Simulation summary

[r2SCAN] C4KO12Zn3 (R32): atomic volume = 10.7 Å^3/atom
[r2SCAN] Ga3La2Sn3 (Pmmm): atomic volume = 24.9 Å^3/atom
[TM] ordered Si0.5Sn0.5 (Amm2): atomic volume = 26.5 Å^3/atom
[PBEsol] Hf3NbC2Si2 (P3m1): atomic volume = 14.7 Å^3/atom
[r2SCAN] NbPtRhV (Pmmm): atomic volume = 14.9 Å^3/atom
[LDA] Ag3CuS2 (R-3m): atomic volume = 22.6 Å^3/atom [observed: Ag3CuS2 (I41/amd): volume = 18.41 Å³/atom (diffraction)]
[r2SCAN+U] CoNa3O8Pd3 (C2/m): atomic volume = 11.6 Å^3/atom
[HSE06+D3(BJ)] C6H9FO4 (P212121), at 6 GPa: atomic volume = 7.1 Å^3/atom [observed: C6H9FO4 (P212121) at ambient pressure: volume = 8.98 Å³/atom (150 K, diffraction)]
[HSE06+D3] Mg2Ga2S5 (P-3m1): atomic volume = 20.0 Å^3/atom
[SevenNet-0+D3(BJ) (machine-learned potential)] PtSSi (Pca21), at a pressure of 10 GPa: atomic volume = 15.2 Å^3/atom
[r2SCAN] AgCr2O8Sc (I-4m2): atomic volume = 12.3 Å^3/atom
[r2SCAN+rVV10] Br7TiTl3 (Cm): atomic volume = 33.8 Å^3/atom
[r2SCAN] Ba2CuP3Zn2 (P63/mmc): atomic volume = 22.6 Å^3/atom
[PBEsol] monoclinic indium digermanate: atomic volume = 13.0 Å^3/atom [observed: volume = 12.73 Å³/atom (300 K, diffraction)]
[PBEsol] AlCa5Mg4 (P4/mmm): atomic volume = 29.0 Å^3/atom
[r2SCAN-L] InLa3S (Pm-3m): atomic volume = 33.3 Å^3/atom